crystal, space group, case, functional, remark, result, experiment
Ag1 Au2 Pt1, "Cmmm, no. 65", -, r2SCAN, -, interband ε2 (0.5 eV) 36; interband ε2 (0.75 eV) 36; interband ε2 (1 eV) 22; interband ε2 (1.25 eV) 24; interband ε2 (1.5 eV) 21; interband ε2 (2 eV) 15, -
dhcp lanthanum, -, -, r2SCAN, -, bulk modulus 23 GPa, "bulk modulus = 27.9 GPa (4-layer polytype, CRC handbook value)"
2H-copper aluminum oxide, -, -, r2SCAN, -, shear modulus 88.5 GPa; Young's modulus 229 GPa; Poisson ratio 0.30; density 5.14 g/cm³; hydrostatic bulk modulus 181 GPa; universal anisotropy index 2.5, "CuAlO2 (R-3m): bulk modulus = 200 GPa (high-pressure X-ray diffraction); CuAlO2 (delafossite, R-3m): density = 5.06 g/cm³"
Cd1 Cu4 Sc1, "F-43m, no. 216", -2.4% biaxial strain parallel to (110), r2SCAN, -, lowest optical phonon at the zone centre (negative if imaginary) 111.2 cm⁻¹, -
In4 S9 Sb2, "P-3c1, no. 165", T = 300 K, r2SCAN, -, frequency below which heat is carried (50%) 32 cm-1; frequency below which heat is carried (90%) 124 cm-1, -
Ba3GaBi3, Cmce, -, r2SCAN+rVV10, -, mean electron effective mass 0.45 m_e, -
P63/mmc Dy(10-10) on I4/mmm Ba2ZrS4(001), -, -, r2SCAN+rVV10, this method failed a lab check: work of separation, work of separation 1.32 J/m², -
Li2 Mo1 O6 Te1, "P21/c, no. 14", -, r2SCAN0, -, calculated band gap 5.35 eV, -